Calculated properties

1. Rh2MoTaTi2 (P4mm), fixed Ti2TaMoCu2 cell: hybrid DFT (HSE06) calculated electronic band gap 0.00 eV
2. PdSe2Br2Cl4 (P-1), at 2 GPa: HSE06+D3 (remark: doubtful: it relaxed to a cell whose proportions differ from the given one's by over 8%) calculated electronic band gap 2.44 eV
3. IrCrTe (Cmcm), at 4 GPa: DFT-LDA calculated electronic band gap 0.00 eV
4. Zn2SiTe4 (I-4): DD-RSH-CAM with spin-orbit coupling calculated electronic band gap 1.53 eV
5. AgAl5Se5S3 (P-43m): hybrid DFT (HSE06) calculated electronic band gap 2.21 eV
6. VNb3O10 (P1), biaxial ε∥ = -0.8%, (001) plane: hybrid DFT (HSE06) calculated electronic band gap 3.41 eV
7. Zn4Au4Ag3 (P-1): DFT (r2SCAN) calculated electronic band gap 0.00 eV
8. TlIBr (I4/mmm): hybrid DFT (HSE06) calculated electronic band gap 2.33 eV
9. rock-salt CdS (Fm-3m), +2% biaxial strain in the (001) plane, other dimensions held: hybrid DFT (HSE06) calculated electronic band gap 0.85 eV; vs observed: unstrained CdS (P63mc): band gap 2.53 eV (298 K)
10. BeSe (P42/mnm), -2% uniaxial strain along [001]: hybrid DFT (HSE06) calculated electronic band gap 3.72 eV; vs observed: unstrained BeSe (adamantine, F-43m): band gap 4.3 eV (300 K)
11. Ir3La (R-3m): hybrid DFT (HSE06) calculated electronic band gap 0.00 eV; vs observed: band gap 0 eV (a metal, no gap)
12. SnGa4As2S (I-42m): r²SCAN+rVV10 calculated electronic band gap 0.71 eV
13. TiZnGa (P-6m2), (11-20) surface, 16.7 Å film: HSEsol calculated electronic band gap 0.00 eV
14. monoclinic gallium telluride (C2/m): DD-RSH-CAM with spin-orbit coupling calculated electronic band gap 1.83 eV; vs observed: band gap 1.8 eV (layered, 0 K)
15. tetraindium tritelluride (In4Te3) (Pnnm): G0W0 with spin-orbit coupling calculated electronic band gap 0.55 eV; vs observed: band gap 0.46 eV
16. Pa2PBr2 (C2/m): hybrid DFT (HSE06) calculated electronic band gap 0.00 eV